Calculated properties

Formula	Space group	System	Method	Remark	Result	lab value
BaVMoO₆	C2	-	r²SCAN+U	has imaginary modes; without LO-TO splitting	highest-frequency Γ mode without LO–TO splitting 769 1/cm	-
ZrSnS₂Se₂	C2/m	tellurium on the selenium site (next to 1 Sn and 2 Zr), 1/8 substitution	LDA	doubtful: it includes the strain energy of another functional's geometry	energy of substitution 0.57 eV	-
Y₂MnRuSi₂	P-4m2	-	r²SCAN	-	absorption cross section per unit volume of a small sphere in water from 400 to 700 nm 18 μm²/μm³; absorption cross section per unit volume of a small sphere in water from 700 to 1350 nm 5.0 μm²/μm³	-
BeAl₂Po₄	I-4	-	r²SCAN + SOC	-	spin splitting of the valence band 16 meV; spin-splitting parameter α of the valence band 0.97 eV Å; CB spin splitting 19 meV; conduction-band spin-splitting coefficient α 1.1 eV Å	-
ScCoNiB₂	I-4m2	-	r²SCAN	-	unscreened free-carrier plasma energy ħω_p 5.28 eV; smallest eigenvalue of the unscreened plasma frequency tensor 4.56 eV; energy of the lowest-lying plasmon 8.48 eV; plasmonic quality factor −ε_1/ε_2 at 633 nm 0.46; solar absorptance α_s (opaque) 38 %; T_lum (film thickness 10 nm) 27 %	-
CsCePdS₃	P2₁/m	-	r²SCAN+rVV10	-	EFG V_zz (Cs) -6.94 ×10²¹ V/m²; quadrupole asymmetry parameter for cesium 0.54; unsigned quadrupole coupling constant (QCC) of Cs 0.576 MHz; maximum cesium nuclear quadrupole resonance (NQR) frequency 0.120 MHz	-
Cmcm Zr₃AlN (001) on top of P-4m2 Si₃Ge (210) [diamond structure (310)]	-	-	r²SCAN+rVV10	this method failed a lab check: work of separation	W_sep 2.84 J/m^2	-
GdZn12	I4/mmm	155Gd Mössbauer spectrum	r²SCAN	-	Gd Mössbauer isomer shift with respect to a source in SmPd₃ 0.61 mm/s	-
Na₃PaPu₃Te₈	R-3m	-	r²SCAN+rVV10	-	electron density-of-states effective mass 17 m0; conduction-band effective DOS at 300 K 1.8e+21 per cm³; energy offset of the next same-spin conduction band 0.00 eV; DOS effective mass m*_DOS (holes) 13 m0; N_v at 300 K 1.1e+21 per cm³; energy separation to the next valence band of the same spin 0.55 eV	-
CaFeInO₄	Cmcm	-	r²SCAN + SOC	-	magnetic anisotropy energy density 0.25 MJ/m³; E_MCA 0.16 meV per magnetic atom	-
Ag₂BrI	-	2D form, bilayer, one layer rotated by 180°, I directly above Ag	LDA	-	computed smallest direct gap 1.100 eV	-
Ag3VO4	I-42m	-	r²SCAN	-	average volume per atom 15.2 Å3/atom	Ag3VO4 (C2/c): volume 14.55 Å³/atom (153 K, diffraction)
ScMn₂Si₂	I4/mmm	keeping the ErMn₂Si₂ lattice	MVS	-	net spin moment 1.10 μB per atom	-
strontium tungsten oxide	P2/c	-	PET-OMAD-S (machine-learned potential)	-	shear modulus (VRH average) 39.20 GPa; E_VRH 101.8 GPa; total-energy difference E − E_I41/a 37.95 meV per atom; isotropic Poisson ratio (VRH) 0.298; isotropic aggregate V_P 4.499 km s⁻¹; polycrystalline shear wave velocity 2.411 km s⁻¹	-
Mg₂Ni₂Si₃	C2/m	ε_[100] = +2%, uniaxial	r²SCAN	-	a-axis length 9.365 angstrom; unit-cell edge length b 3.763 angstrom; c 6.295 angstrom; ρ_calc 4.222 g cm⁻³; mean nearest-neighbor separation 2.387 angstrom; min. Mg–1NN distance 2.598 angstrom	-
Sc₃Pt₂Sn₃(10-10) slab	P-62m	12.8-Å-thick slab	GGA-PBEsol	-	computed band-gap energy 0.00 eV	-
Mg4TiRh5	P4/mmm	-	r²SCAN	-	CIELAB lightness L* 76; a* (CIELAB colour) 0.00; CIELAB b* 1; chroma (C*_ab) 1	-
V₄FeIr₅	P4/mmm	-	r²SCAN	-	partial DOS of V 3d states at E_F per eV and V atom 1.02; partial DOS of Fe 3d states at E_F per eV and Fe atom 0.73; partial DOS of Ir 5d states at E_F per eV and Ir atom 0.41	-
C₆H₁₄MgN₈O₁₄	P-1	-	r²SCAN + SOC	-	SOC-corrected r2SCAN band gap 2.55 eV	-
digallium pentatelluride	I4/m	hole carriers	PBEsol on HSE06 bands + SOC	The mobility isn't shown to be converged with the carriers' mesh of wavevectors	m*_cond ∥ a at T = 300 K 0.34 m0; transport effective mass in the c direction at 300 K 1.9 m0	-
P63/mmc Mg(0001) on R-3m BaTiF6(11-20)	-	-	r²SCAN+rVV10	this method failed a lab check: work of separation	W_sep 0.502 J/m^2	-
Bi5Nb2O12	C2/m	-	r²SCAN	-	heat of formation -1.80 eV per atom	-
FeV₂Se₄	Cm	-	r²SCAN	-	elastic stiffness C44 42.9 GPa; elastic stiffness C55 41.0 GPa; elastic stiffness C66 46.7 GPa; elastic stiffness C15 5.4 GPa; elastic stiffness C25 7.5 GPa; elastic stiffness C35 12.3 GPa	-
α-elemental nitrogen	Pa-3	4.5 GPa	HSE06+D3	-	computed smallest direct gap 8.905 eV	N2 (Pa-3): optical gap 8.5 eV (film, 6 K, VUV absorption)